Crystal, Space group, System, experiment, Functional, Remark, Result
LaPdZnGe2, "I-4m2, tetragonal", "+2% biaxial strain in (110), no Poisson relaxation", -, PBEsol, without LO-TO splitting, maximum zone-center phonon frequency (no LO-TO splitting) 216 cm-1
Lu5GaS9, P-1, "Ga on Lu's site, site 2i at 0.04 0.19 0.46, in the growth that favours it most", -, r²SCAN with HSE06 band edges, further charges may be stable, "E_f(q = +2, E_F = E_VBM) -0.55 eV; E_f(q = 0, E_F = E_VBM) 0.99 eV; E_f(q = -1, E_F = E_VBM) 3.56 eV; E_f(q = -2, E_F = E_VBM) 6.29 eV"
Rb2PdBrCl2I, "Amm2, orthorhombic", -, -, PBEsol, -, conduction-band effective mass 0.68 m_0
SrAgSbSe3, "P2_1/m, monoclinic", -, -, r²SCAN+rVV10, -, per-atom electron population of the occupied Ag(4d) states 9.8; occupied Ag 4d band centre relative to the VBM -3.82 eV; per-atom electron population of the occupied Sb(5s) states 2.0; occupied Sb 5s band centre relative to the VBM -8.29 eV; per-atom electron population of the occupied Sb(5p) states 2.4; per-atom electron population of the occupied Se(4p) states 4.9
Mg5Se2Te3, "I-4m2, tetragonal", -0.8% uniaxial strain parallel to [001], -, r²SCAN, -, computed bandgap energy 2.9 eV
CaCr2Se4, P2/m, at 300 K, -, r²SCAN, -, lattice thermal conductivity along the a axis within a single 100 nm grain 5.0 W/(m·K); grain-interior phonon thermal conductivity parallel to b at 100 nm grain size 7.0 W/(m·K); intragranular κ_lat along the c axis (grain size 100 nm) 3.2 W/(m·K)
NaBa3NpO6, R-3c, -, -, r²SCAN+U, -, abs(C_Q) for Ba 45.2 MHz; highest Ba NQR frequency 23.1 MHz; zz component of the O electric-field-gradient tensor in its principal axis system 0.74 ×10²¹ V/m²; asymmetry parameter of the electric field gradient at O 0.54; abs(C_Q) for O 0.457 MHz; highest O NQR frequency 0.130 MHz
Mg2GaAl2, "P2/m, monoclinic", -, -, HSE06, -, wavenumber of the lowest-lying optical phonon at the Brillouin zone centre (negative if imaginary) 78.71 cm-1
YMgAl, "P-62m, hexagonal", -, -, OFR2, -, average volume per atom 23 Å^3/atom
Hf4NiP, "P4/mcc, tetragonal", -, -, r²SCAN, -, "Drude plasma energy ħΩ_p 2.95 eV; root mean square (RMS) electron velocity on the Fermi surface 2.87 ×10⁵ m/s; figure of merit ρ_0λ 18.1 ×10⁻¹⁶ Ω m²; lowest plasma frequency ω_p 2.58 eV; ω_p,max 3.57 eV; resistivity scaling figure of merit ρλ for the best axis 13.3 ×10⁻¹⁶ Ω m²"
YMo5, "P4/mmm, tetragonal", -, -, HSE06, -, computed bandgap energy 0.0 eV
YRh5SnP2, "P4/mmm, tetragonal", -, -, r²SCAN, -, real part of the dielectric function at 633 nm -6.5; imaginary dielectric function ε_2(633 nm) 32
Y2IrO6, "P2_1/c, monoclinic", -, -, r²SCAN, -, maximum local spin magnetic moment μ_spin within a sphere 1.13 μ_B; average spin splitting in the highest 1 eV of occupied states 0.020 eV; average spin splitting in the lowest 1 eV of unoccupied states 0.011 eV; stabilization energy of the best altermagnetic state over the best competing magnetic state 3.5 meV per magnetic atom
Ti2CSb, "P6_3/mmc, hexagonal", -, -, HSE06, -, average volume per atom 15 Å^3/atom
La2MgAg2, P4/mbm, -, -, r²SCAN, -, La 5d partial density of states at the Fermi level per eV per La atom 1.59; La 4f partial density of states at the Fermi level per eV per La atom 0.18; Ag 4d partial density of states at the Fermi level per eV per Ag atom 0.042
Ba2CoZnO2S2, "P3m1, trigonal", fixed Sr2CoZnO2S2 cell, -, r²SCAN, -, magnetic moment 0.4 μB/atom
Nd4AsTe3, "Cmmm, orthorhombic", -, -, "r²SCAN+rVV10, for the best-conducting or the mean polarisation", above a zero of ε1 at 1.82 eV that is too damped to count, lowest plasmon resonance energy (max-conductivity or avg. polarization) 15.42 eV
cadmium chloride, -, two-dimensional crystal, -, PBEsol, -, conduction band minimum below the vacuum level 3.9 eV
indium gallium zinc oxide, "R3m, rhombohedral", "(11-20)-oriented surface, top layer ZnInGaO4, then ZnInGaO4, from the bulk band edges", -, HSE06, -, conduction band minimum below the vacuum level 3.9 eV
AgSnO(AsO4), "C2/c, monoclinic", "(100)-oriented surface, top layer O, then O and AgSnOAs, from the bulk band edges", -, r²SCAN, -, conduction band minimum below the vacuum level 5.3 eV
KNa2ThF8, I-4m2, -, -, r²SCAN, -, density of states at the Fermi level with spin-orbit coupling 0.99 per eV per atom
Ca19Ag8N7, "Fm-3m, cubic", -, volume = 23.57 Å³/atom (diffraction), r²SCAN, -, average volume per atom 22 Å^3/atom
C4H5N2O3P, "P2_1/c, monoclinic", -, -, r²SCAN+rVV10, -, m*_DOS (electrons) 3.3 m_0; CB effective density of states at 300 K 1.5e+20 cm^-3; gap to the next-higher conduction band 0.00 eV; effective mass of holes 4.3 m_0; effective hole mass for density of states calculations 6.9 m_0; valence-band effective DOS at 300 K 4.6e+20 cm^-3
Sr2NiRh4Sb3, "P-4m2, tetragonal", -, -, r²SCAN, "metallic, and in good metals electrons carry most of the heat", B/G 3.17; longitudinal speed of sound 4.38 km/s; transverse sound velocity 2.07 km/s; average sound velocity 2.33 km/s; Debye temperature θ_D 252 K; glass limit of κ_lat 0.63 W/(m·K)